Computed values

gadolinium ytterbium oxide (GdYb$_4$O$_5$) (I4/m) / r2SCAN / highest magnetic moment on any atom: 6.92 μB / spontaneous magnetization: 0.00 T / absolute spin polarisation at the Fermi level: 0.0 % / energy advantage of parallel spin alignment over the best alternative arrangement: -6.7 meV per magnetic atom
cubic quadruple perovskite BiMn$_7$O$_{12}$ / r2SCAN / highest magnetic moment on any atom: 3.40 μB / spontaneous magnetization: 1.58 T / absolute spin polarisation at the Fermi level: 100 % / energy advantage of parallel spin alignment over the best alternative arrangement: 6 meV per magnetic atom
Mn2RhCl6 (Pnnm) / r2SCAN+rVV10 / highest magnetic moment on any atom: 4.34 μB / spontaneous magnetization: 0.00 T / energy advantage of parallel spin alignment over the best alternative arrangement: -9 meV per magnetic atom
Li$_4$Ti$_{11}$B$_6$O$_{12}$ (P321) / r2SCAN (remark: the magnetic order is undecided) / highest magnetic moment on any atom: 0.27 μB / spontaneous magnetization: 0.01 T / absolute spin polarisation at the Fermi level: 74 %
CaMnZnAs2 (P3m1) / r2SCAN / highest magnetic moment on any atom: 4.06 μB / spontaneous magnetization: 0.00 T / energy advantage of parallel spin alignment over the best alternative arrangement: -148 meV per magnetic atom
intermetallic Zr$_6$CoPd$_2$ (I4/mcm) / r2SCAN / highest magnetic moment on any atom: 0.81 μB / spontaneous magnetization: 0.00 T / absolute spin polarisation at the Fermi level: 0.0 % / energy advantage of parallel spin alignment over the best alternative arrangement: -6.2 meV per magnetic atom
CoMoCl5 (Cmcm) / r2SCAN+U / highest magnetic moment on any atom: 2.57 μB / spontaneous magnetization: 0.00 T / energy advantage of parallel spin alignment over the best alternative arrangement: -36 meV per magnetic atom
MnSeO$_3$ (Pnma) / r2SCAN+U+rVV10 / highest magnetic moment on any atom: 4.25 μB / spontaneous magnetization: 0.00 T / energy advantage of parallel spin alignment over the best alternative arrangement: -16 meV per magnetic atom [lab value: ordered moment = 4.64 μB (for Mn, 2.6 K, neutron powder diffraction)]